Q: What does HSE06+D3 give for ordered Hf0.25Zr0.75Se3 (space group #8) (+3% uniaxial strain along [010], other dimensions held)?
A: The calculated minimum direct band gap is 1.619 eV, the strain energy is 8.216 meV per atom and the uniaxial normal stress (compression negative) is 3.587 GPa.

Q: What does r²SCAN0 give for HfSiO4 (space group I41/amd) (+2% biaxial strain in the (110) plane, other dimensions held)?
A: The calculated minimum direct band gap is 8.633 eV, the strain energy is 15.09 meV per atom and the average in-plane stress (tensile positive) is 10.91 GPa.

Q: What does DD-RSH-CAM give for CsMgBeF5 (space group #1)?
A: The calculated minimum direct band gap is 13.25 eV.

Q: What does r²SCAN+rVV10 give for BiSAt (space group #11) (+1.5% uniaxial strain along [100])?
A: The calculated minimum direct band gap is 1.766 eV.

Q: What does HSE06 give for BeCd3S2Se2 (space group #160) (on the lattice of BeZn3S2Se2)?
A: The calculated minimum direct band gap is 2.537 eV.

Q: What does GW (G₀W₀@r²SCAN) give for CdH4O2Br2 (space group #12)?
A: The calculated minimum direct band gap is 5.768 eV.

Q: What does HSE06 give for TiIrCdAl (space group #216)?
A: The calculated minimum direct band gap is 1.427 eV.

Task: estimate the r2SCAN result for KMg4Sb3 (space group R-3m) (+2% biaxial strain in the (0001) plane).
Answer: calculated minimum direct band gap 1.029 eV

Q: What does DD-PBE0 give for C4Cl3CoO4Si (space group #146) (+1.5% uniaxial strain along [11-20], other dimensions held)?
A: The calculated minimum direct band gap is 7.506 eV.

Task: estimate the r²SCAN+SOC result for In2GaAlAs3P (space group Cm) (+2% biaxial strain in the (001) plane).
Answer: calculated minimum direct band gap 0.742 eV

Q: What does PBEsol give for the (100) surface of K5H4F (space group #71) (5.9 Å film)?
A: The calculated minimum direct band gap is 2.619 eV.

Task: estimate the LDA result for magnesium metagermanate (MgGeO3) (space group #146).
Answer: calculated minimum direct band gap 2.941 eV
Measurements on MgGeO3 (Pbca) find an optical gap of 5.68 eV (polycrystal, 295 K, diffuse reflectance).

Q: What does HISS give for CaCuSb (space group P63/mmc) (remark: doubtful)?
A: The calculated minimum direct band gap is 1.554 eV.

Q: What does rMGGAC give for Cs4Li4Te3S (space group #107)?
A: The calculated minimum direct band gap is 3.057 eV.

Q: What does HSE06 give for CuNbS3 (space group #148)?
A: The calculated minimum direct band gap is 0.972 eV and the median energy of optical excitations is 1.997 eV.

Q: What does r²SCAN+SOC give for the (110) surface of SrPbSe2 (space group #123) (15.4 Å film)?
A: The calculated minimum direct band gap is 0.484 eV.

Task: estimate the GW (G₀W₀@HSE06) result for LaAlCl6 (space group #225) (remark: doubtful: the k-points may have missed a band edge, or a crossing of bands).
Answer: calculated minimum direct band gap 7.523 eV

Q: What does r²SCAN0 give for ordered AlAs0.6Sb0.4 (space group #44) (+3% biaxial strain in the (001) plane)?
A: The calculated minimum direct band gap is 2.326 eV.

Q: What does mBJ give for CsZnAs (space group #12) (at 2 GPa)?
A: The calculated minimum direct band gap is 1.758 eV.

Task: estimate the DSH result for YSeF (space group P63mc).
Answer: calculated minimum direct band gap 4.507 eV

Task: estimate the optB88-vdW result for Cs3RbAu2P2 (space group #6) (-1.5% biaxial strain in the (001) plane).
Answer: calculated minimum direct band gap 0.856 eV

Q: What does HSE06 give for CaB2HfO6 (space group R-3c) (-1.2% biaxial strain in the (0001) plane)?
A: The calculated minimum direct band gap is 6.979 eV.

Q: What does BLYP give for orthorhombic calcium zirconate (space group #62) (at 12 GPa)?
A: The calculated minimum direct band gap is 4.246 eV.

Q: What does DD-PBE0 give for CdHgZn2S4 (space group #121) (+2% uniaxial strain along [001])?
A: The calculated minimum direct band gap is 1.830 eV.